Crystal	Symmetry	Case	experiment	Functional	Remark	Result
ordered AgSn$_{0.5}$Si$_{0.5}$Te$_{2}$	Fmm2, No. 42	n-type conduction	-	HSE06 with spin–orbit coupling	-	maximum S²σ/τ at 300 K for abs(S) ≥ 100 μV/K 2.0 ×10¹⁰ W/(m K² s)
Pd$_{10}$Mg$_{5}$Si$_{16}$	F$\bar{4}$3m, No. 216	n-type conduction	-	r²SCAN with spin–orbit coupling	The undoped crystal's own electrons and holes change the coefficient by 10 μV/K or more up to 10²¹ per cm³ at 300 K, up to 10²¹ at 600 K and up to 10²¹ at 900 K, and the second set's often at heavier doping and lower temperature too. Those values hang on the overlap, and on giving electrons and holes the same relaxation time. HSE06 gives these bands no gap	Seebeck coefficient S at T = 300 K and doping concentration 1e+18 cm⁻³ -73 uV/K; Seebeck coefficient S at T = 300 K and doping concentration 1e+19 cm⁻³ -73 uV/K; Seebeck coefficient S at T = 300 K and doping concentration 1e+20 cm⁻³ -73 uV/K; Seebeck coefficient S at T = 300 K and doping concentration 1e+21 cm⁻³ -41 uV/K
FrSiH$_{3}$	Pnma, No. 62	-	-	r²SCAN	-	number of 3p electrons per silicon atom in filled states 2.9; band center ε_3p − E$_{VBM}$ of occupied Si states -2.41 eV; number of 1s electrons per hydrogen atom in filled states 1.2; band center ε_1s − E$_{VBM}$ of occupied H states -4.72 eV
InAlW2O8	P-3m1	(0001) surface, ending in half a plane of In over O, from the bulk band edges	-	r²SCAN+U	-	surface IP 6.58 eV
CuAgBr$_{2}$	Cm, No. 8	-	-	HSE06	-	calculated electronic band gap 2.40 eV
U$_{3}$CdCs$_{2}$O$_{12}$	R$\bar{3}$m, No. 166	-	-	HSE06	-	calculated band gap in one spin channel 4.03 eV
C$_{17}$H$_{17}$N$_{3}$	P$\bar{1}$, No. 2	-	-	r²SCAN+rVV10	-	average C Bader charge 0.05 e; average H Bader charge 0.05 e; average N Bader charge -0.55 e
MgPt2Ga2	P-3m1	-	-	r²SCAN	-	V/N 16.9 Å^3/atom
BiSnIn (100) surface	I4mm, No. 107	3.6 Å film	-	HSEsol	-	electron work function 4.10 eV
Mo$_{2}$Sr$_{2}$O$_{5}$N	Pmmm, No. 47	-	-	r²SCAN+U	-	elastic shear modulus 95.3 GPa; Young's modulus (Y) 244 GPa; Poisson's ratio ν 0.28; D$_{calc}$ 6.00 g/cm^3; bulk modulus B 184 GPa; universal anisotropy index A^U 0.22
Mg$_{2}$SiO$_{4}$	Fddd, No. 70	-	-	GGA-PBEsol	-	minimum optical phonon frequency ω$_{min}$ at the Γ point (imaginary modes negative) 84.89 1/cm
Cu$_{2}$Ba$_{5}$	C2/c, No. 15	-	-	r²SCAN	-	density of states at the Fermi level 0.97 per eV per atom
ordered BeGe$_{0.5}$Si$_{0.5}$As$_{2}$	I$\bar{4}$, No. 82	germanium vacancy (V$_{\mathrm{Ge}}$)	-	r²SCAN with HSE06 band edges	-	zero-phonon transition energy for electron capture by the q = +1 defect 0.89 eV; structural relaxation energy after a defect of charge +1 captures an electron 0.38 eV; mean energy of the phonons coupled to electron capture by a center of charge +1 27 meV; lower bound on the electron–phonon coupling strength (Huang–Rhys S) for electron capture at defect charge +1 13.8; classical barrier for electron capture by multiphonon emission at a center of charge +1 0.17 eV; free-to-bound emission peak (radiative electron capture, initial q = +1) 0.51 eV
film of ScRh$_{3}$(100) on tetragonal ZrO$_{2}$(001)	-	-	-	r²SCAN+rVV10	this method failed a lab check: work of separation	work of separation 2.34 J/m²
Cu6As4S9	P1	interstitial Cu, in the growth that favours it most	-	r²SCAN with HSE06 band edges	-	formation energy at the VBM for charge state +1 1.04 eV; formation energy at the VBM for charge state -1 2.07 eV
FeRaTeO$_{6}$	P312, No. 149	neutral oxygen vacancy (V$_{\mathrm{O}}$), 27-atom cell	-	r²SCAN	-	avg. 1NN radial relaxation around the defect (+ outward, − inward) 0.040 Å; largest displacement of a host atom 0.281 Å
Ag$_{3}$Si	P6$_{3}$/mmc, No. 194	-	-	HSE12s	-	calculated electronic band gap 0.00 eV
W$_{3}$Bi$_{17}$O$_{34}$	P1, No. 1	-	-	r²SCAN+U	-	energy above hull (E$_{hull}$) 49 meV atom⁻¹; D$_{calc}$ 8.83 g/cm^3
SrInN	P4/nmm	-	-	r²SCAN	-	NN In–N separation 2.07 Å; NN Sr–N separation 2.55 Å
film of CaIn$_{2}$P$_{2}$(0001) on rhombohedral Al$_{2}$O$_{3}$(0001)	-	-	-	r²SCAN+rVV10	-	work of separation 0.814 J/m²; shortest interatomic distance across the interface 2.24 Å; interface dipole potential -0.188 eV
sphalerite-type CdSe	-	-	CdSe (P63mc): volume 28.05 Å³/atom (diffraction)	LDA	-	V/N 27.2 Å^3/atom
Rh$_{2}$CaAs$_{2}$	P4/nmm, No. 129	-	-	r²SCAN	-	resistivity × MFP, worst axis 61.5 ×10⁻¹⁶ Ω m²
VSiO$_{3}$	-	film, in (001) orientation,, about 10 Å thick (on the ordered crystal's own axes), with S for the outermost O	-	HSE06	-	IP 4.51 eV
ZnTi$_{4}$	I4/mmm, No. 139	-2.4% biaxial strain in the (100) plane	-	MACE-MPA-0 (machine-learned potential)	-	minimum optical phonon frequency ω$_{min}$ at the Γ point (imaginary modes negative) 113.8 1/cm
SnGaAu$_{2}$	Pmmn, No. 59	-	-	r²SCAN	-	width of the photon-energy range with hyperbolic dispersion 0.00 eV; avg. Im ε$_{inter}$ for λ from 800 to 2500 nm 53
GaMnCr	I4mm, No. 107	-	-	r²SCAN	-	maximum sphere-projected spin moment 3.50 μ_B
xenotime-type HoAsO$_{4}$	-	oxygen vacancy (V$_{\mathrm{O}}$)	-	r²SCAN with HSE06 band edges	further charges may be stable	zero-phonon transition energy for electron capture by the q = +2 defect 3.78 eV; structural relaxation energy after a defect of charge +2 captures an electron 3.24 eV; mean energy of the phonons coupled to electron capture by a center of charge +2 27 meV; lower bound on the electron–phonon coupling strength (Huang–Rhys S) for electron capture at defect charge +2 120.1; classical barrier for electron capture by multiphonon emission at a center of charge +2 0.02 eV
Mg2ZnTeO6	R3	-	-	r²SCAN	-	NLO coefficient d$_{powder}$ 1.95 pm/V; largest nonlinear optical coefficient d with fundamental and second harmonic polarised in the same direction 2.61 pm/V; Miller's delta 0.110 pm/V
K3NaAm2O6	C2/c	-	-	r²SCAN	-	NN Am–O separation 2.19 Å; NN Na–O separation 2.49 Å; NN K–O separation 2.64 Å
cubic YOF	F-43m	-	-	r²SCAN	-	magnetization M 0.00 μB per atom
Y2RhSbO7	Imma	at 600 K	-	r²SCAN	-	lattice thermal conductivity (k$_{L}$) 4.1 W m⁻¹ K⁻¹; phonon thermal conductivity of the isotopically pure crystal 4.1 W m⁻¹ K⁻¹; κ$_{ph}$ with boundary scattering for 100 nm grains 2.9 W m⁻¹ K⁻¹; phononic thermal diffusivity 1.3 mm²/s; volumetric heat capacity at constant volume 3.14 MJ/(m³ K); heat-capacity-weighted anharmonic phonon linewidth as a percentage of frequency 4.7
Zn$_{4}$IrRhGe$_{2}$	P$\bar{6}$m2, No. 187	-	-	r²SCAN	-	NN Ir–Ge separation 2.39 Å; NN Rh–Ge separation 2.39 Å; NN Rh–Zn separation 2.62 Å; NN Ir–Zn separation 2.65 Å